Sc<sub>4</sub>SbAsTe<sub>2</sub> in P2/m / r2SCAN meta-GGA / energy above hull: 48 meV/atom / cohesive energy: 4.62 eV/atom / states at Fermi level: 0.52 per eV per atom / unenhanced Sommerfeld coefficient: 9.76 mJ/(mol K²) / density: 5.40 g/cm³ / formation energy with spin-orbit coupling: -1.356 eV/atom
UVB<sub>4</sub> in Pbam / r2SCAN meta-GGA / energy above hull: 36 meV/atom / cohesive energy: 6.52 eV/atom / states at Fermi level: 0.45 per eV per atom / unenhanced Sommerfeld coefficient: 6.42 mJ/(mol K²) / density: 9.15 g/cm³ / formation energy with spin-orbit coupling: -0.719 eV/atom
LaNiBN in P4/nmm / PBEsol+DMFT / electronic heat capacity coefficient γ: 4.456 mJ/(mol K²)
wolframite-type MgWO<sub>4</sub> in P2/c / PET-OMAD-S (machine-learned potential) / lowest optical phonon at the zone centre (negative if imaginary): 96.95 cm⁻¹ / mean linear thermal expansion coefficient at 300 K: 7.314 10⁻⁶/K / mean Grüneisen parameter at 300 K: 1.108 / heat capacity at constant pressure at 300 K: 110.28 J/(mol K) / entropy at 298.15 K: 103.68 J/(mol K) [measured: linear thermal expansion coefficient 8.26 10⁻⁶/K (along b, 303 to 873 K, high-temperature powder XRD), heat capacity 109.89 J/(mol K) (298 K), standard entropy 101.12 J/(mol K) (298 K)]
ZrNiGa2 in I4mm / r2SCAN meta-GGA / energy above hull: 13 meV/atom / cohesive energy: 4.63 eV/atom / states at Fermi level: 0.37 per eV per atom / unenhanced Sommerfeld coefficient: 3.48 mJ/(mol K²) / density: 7.87 g/cm³
TiTa2O6 in P42/mnm / r²SCAN+U / vibrational entropy (50 K): 12.6 J/(mol K) / vibrational entropy (100 K): 43.2 J/(mol K) / vibrational entropy (200 K): 113.4 J/(mol K) / vibrational entropy (298 K): 175.5 J/(mol K) / vibrational entropy (600 K): 310.5 J/(mol K) / vibrational entropy (1000 K): 420.3 J/(mol K)
PbFeO(BO<sub>3</sub>) in Pnma / r²SCAN+U / vibrational entropy (50 K): 14.7 J/(mol K) / vibrational entropy (100 K): 42.0 J/(mol K) / vibrational entropy (200 K): 94.5 J/(mol K) / vibrational entropy (298 K): 138.6 J/(mol K) / vibrational entropy (600 K): 235.9 J/(mol K) / vibrational entropy (1000 K): 317.8 J/(mol K)
Hf<sub>5</sub>Ni<sub>2</sub>Ir in I4/mcm / r2SCAN meta-GGA / energy above hull: 41 meV/atom / cohesive energy: 6.54 eV/atom / states at Fermi level: 0.94 per eV per atom / unenhanced Sommerfeld coefficient: 17.68 mJ/(mol K²) / density: 13.79 g/cm³ / formation energy with spin-orbit coupling: -0.524 eV/atom
LuScO<sub>3</sub> in P6<sub>3</sub>cm / r2SCAN meta-GGA / isochoric heat capacity (50 K): 14.0 J/(mol K) / isochoric heat capacity (100 K): 38.0 J/(mol K) / isochoric heat capacity (200 K): 77.0 J/(mol K) / isochoric heat capacity (298 K): 97.5 J/(mol K) / isochoric heat capacity (600 K): 116.5 J/(mol K) / isochoric heat capacity (1000 K): 121.5 J/(mol K)
Y<sub>9</sub>Sb<sub>7</sub>O<sub>24</sub> in R3m / r²SCAN, harmonic / ratio of the lowest phonon gap's upper edge to its lower (1 if there is no gap) by r2SCAN: 1.02 / zero-point energy by r2SCAN: 58.3 meV per atom / vibrational entropy at 298 K by r2SCAN: 896 J/(mol K)
Zr<sub>5</sub>Fe<sub>4</sub>Cu in P4/mmm / r2SCAN meta-GGA / energy above hull: 105 meV/atom / cohesive energy: 5.15 eV/atom / states at Fermi level: 0.77 per eV per atom / unenhanced Sommerfeld coefficient: 18.2 mJ/(mol K²) / density: 7.36 g/cm³
LaPd<sub>2</sub>Ga in P6<sub>3</sub>/mmc / PBEsol+DMFT / electronic heat capacity coefficient γ: 4.536 mJ/(mol K²)